According to r2SCAN+SOC, Ag₂SnF₇ (C2/c, no. 15) has a silver orbital moment m_orb for the [1 0 0.23] spin direction of 0.028 μ_B and a m_orb(Ag) for M ∥ b of 0.081 μ_B.

At the r²SCAN level, ZrTi₂Al₃ (Cmmm, no. 65) shows a second-order elastic constant C44 of 113 GPa, a second-order elastic constant C55 of 112 GPa and a second-order elastic constant C66 of 62.8 GPa.

According to r²SCAN, Li₄Zn(NH₂)₆ (C222₁, no. 20) (remark: signs depend on the cell's orientation) has a SHG coefficient d14 of 1.16 pm/V.

According to r2SCAN shifted to the HSE06 gap, zeolite ABW-type LiZnAsO₄·H₂O has a RI at 589 nm (along a) of 1.62, a refractive index at 589 nm for light polarized along b of 1.62 and a refractive index n in the crystallographic c direction at λ = 589 nm of 1.64.

At the r2SCAN+rVV10 level, Y4SbAsSe2 (P2/m) shows a Bader partial charge averaged over Y sites of 1.74 e, a Bader partial charge averaged over Sb sites of -1.83 e, a Bader partial charge averaged over As sites of -1.98 e and a Bader partial charge averaged over Se sites of -1.58 e.

According to r²SCAN, LaCuMgS3 (P21/m) has a 1D u_rms(La) at 0 K of 0.036 angstrom, a 1D u_rms(Cu) at 0 K of 0.051 angstrom, a 1D u_rms(Mg) at 0 K of 0.060 angstrom and a 1D u_rms(S) at 0 K of 0.052 angstrom.

In experiments on AgTlTe (Pnma), the volume is 27.63 Å³/atom (diffraction). According to r²SCAN, AgTlTe (Cmcm, no. 63) has an atomic volume of 28.8 Å^3/atom.

According to EAM (force field), Ag4Al (Immm) (at 5 GPa) has an atomic volume of 16.2 Å^3/atom.

At the r²SCAN level, LiMg₂Pt₅ (I4/mmm, no. 139) shows a mean Bader basin volume V_Bader of Li of 3.1 Å^3, a mean Bader basin volume V_Bader of Mg of 5.1 Å^3 and a mean Bader basin volume V_Bader of Pt of 21.2 Å^3.

At the r²SCAN level, RaGa₂SiS₆ (P1, no. 1) shows a main component V_zz of the EFG tensor at Ra of 3.62 ×10²¹ V/m², an EFG asymmetry parameter η at the Ra site of 0.84, a main component V_zz of the EFG tensor at Si of 0.66 ×10²¹ V/m² and an EFG asymmetry parameter η at the Si site of 0.02.

At the r2SCAN+rVV10 with HSE06 band edges level, substitutional N on the O site (N_O) in Bi₂WO₄(TeO₃)₂ (C2/c, no. 15) (site 8f at 0.22 -0.0 0.45, in the growth that favours it most) shows a defect formation energy ΔH_D,q (q = +3, E_F = E_V) of 0.61 eV, a defect formation energy ΔH_D,q (q = +2, E_F = E_V) of 1.07 eV, a defect formation energy ΔH_D,q (q = 0, E_F = E_V) of 3.91 eV and a defect formation energy ΔH_D,q (q = -1, E_F = E_V) of 5.04 eV.

At the HSE06 on a learned potential's paths level, Be diffusion via vacancies in BeAs₂ (C2/c, no. 15) (path: the easiest) shows a barrier height for migration of 1.79 eV.

According to r²SCAN, Gd₂(CN₂)NCl (Cmmm, no. 65) has an electron effective mass m_n* (density of states) of 0.96 m0, an effective density of states for electrons at T = 300 K of 2.4e+19 cm⁻³, an energy offset of the next same-spin conduction band of 0.42 eV, an effective mass (holes) of 1.5 m0, a hole density-of-states effective mass of 1.9 m0 and a valence-band effective DOS at 300 K of 6.3e+19 cm⁻³.

According to r2SCAN+rVV10, MgCd₅S₆ (Cm, no. 8) (-2.4% biaxial strain in the (010) plane) has an E(ε) − E(0) of 7.520 meV/atom and a half-trace of the in-plane stress tensor (compression negative) of -2.000 GPa.

According to r²SCAN, crystalline IrNi on amorphous Al2O3 with 7 O/nm² between them (remark: a learned potential made the glass) has a vacuum WF of the gate electrode with the dielectric removed of 6.152 eV and an unrelaxed W_sep of 1.561 J m⁻².

At the HSE06 level, substitutional W on the Zr site (W_Zr) in amorphous ZrO₂ (mean over sites) (remark: this method missed its lab check; a learned potential made the glass) shows a vertical charge transition level above the VBM, charge +2 to +1 of 4.06 eV, a vertical transition level (+2 → +1), depth below the conduction band minimum of 1.15 eV, a vertical charge transition level above the VBM, charge +1 to +2 of 1.96 eV, a vertical transition level (+1 → +2), depth below the conduction band minimum of 3.25 eV, a vertical charge transition level above the VBM, charge +1 to 0 of 4.67 eV and a vertical transition level (+1 → 0), depth below the conduction band minimum of 0.54 eV.

According to r²SCAN, La2CuZn3Ga4 (P-4m2) has a 400–700 nm absorption cross section per volume of a sphere in water in the small-particle limit of 15 μm²/μm³ and a 700–1350 nm absorption cross section per volume of a sphere in water in the small-particle limit of 5.9 μm²/μm³.

At the r2SCAN+rVV10 level, CsAgHBr3 (C2/m) shows a distance to the convex hull of 84 meV/atom, a cohesive energy of 2.65 eV/atom and a D_calc of 4.28 g/cm³.

At the r2SCAN+rVV10 level, Cu₂InGeTe₄ (I4̄2m, no. 121) shows a main component V_zz of the EFG tensor at Te of -26.5 ×10²¹ V/m² and an EFG asymmetry parameter η at the Te site of 0.72.

At the r²SCAN level, CaP3 (C2/m) shows a second-order elastic constant C46 of -8.6 GPa.

At the r²SCAN level, Mg2Pd6B (Fm-3m) shows a palladium 4d density of states at the Fermi energy per eV per palladium atom of 0.13 and a boron 2p density of states at the Fermi energy per eV per boron atom of 0.23.

At the r²SCAN level, KLiBeF₄ (P6₃, no. 173) shows a net magnetization of 0.00 μB/atom.

At the r²SCAN level, Nb₂Rh₂InSb (I4̄2d, no. 122) (remark: without LO-TO splitting) shows an ω_max(Γ) of 236 cm-1.

At the HISS level, Zr₈OsRu (P1̄, no. 2) (+1.6% uniaxial strain along [001], other dimensions held) shows a calculated VBM–CBM gap of 0.00 eV.

At the r2SCAN+rVV10 level, C₂₂H₁₆F₆O₂S₂ (P1̄, no. 2) shows a Bader partial charge averaged over C sites of 0.23 e, a Bader partial charge averaged over H sites of 0.06 e, a Bader partial charge averaged over O sites of -1.16 e, a Bader partial charge averaged over S sites of 0.14 e and a Bader partial charge averaged over F sites of -0.68 e.

Measurements on undoped PbO2 (β, P42/mnm) find an optical gap of 1.7 eV. According to HSE06, substitutional Nb on the Pb site (Nb_Pb) in scrutinyite (lead dioxide) (25% Nb) has a calculated maximum gap around the Fermi energy of 1.126 eV and a calculated energy separation between the highest filled and lowest empty states of 0.000 eV.

According to HSE06, KTlMn₂Cl₆ (C2/c, no. 15) has a calculated smallest direct band-gap energy E_g,dir of 5.41 eV and a calculated electronic band gap E_g with SOC included of 5.13 eV.

At the BEEF-vdW level, SiSn (I4̄, no. 82) (+1.6% biaxial strain in the (001) plane) (remark: doubtful: the gap is so narrow that the bands may be inverted) shows a directional harmonic mean hole mass ⟨1/m_h*⟩⁻¹ of 0.051 m0.

At the r2SCAN+rVV10 level, Cs₂Mg₂SnTe₄ (C2/m, no. 12) shows a Bader partial charge averaged over Cs sites of 0.77 e, a Bader partial charge averaged over Mg sites of 1.60 e, a Bader partial charge averaged over Sn sites of 0.73 e and a Bader partial charge averaged over Te sites of -1.36 e.

According to r²SCAN, La2CoNi3As4 (P-4m2) has a net magnetization of 0.16 μB/atom.

According to r²SCAN, KCaGaNF (P4/nmm, no. 129) has an atomic volume of 16.8 Å^3/atom.

At the r2SCAN+rVV10 level, an electron trapped by its own lattice distortion in CsRbPtH₂ (R3m, no. 160) (remark: no self-trapped carrier was found) shows an energy gain upon self-trapping of 0.00 eV.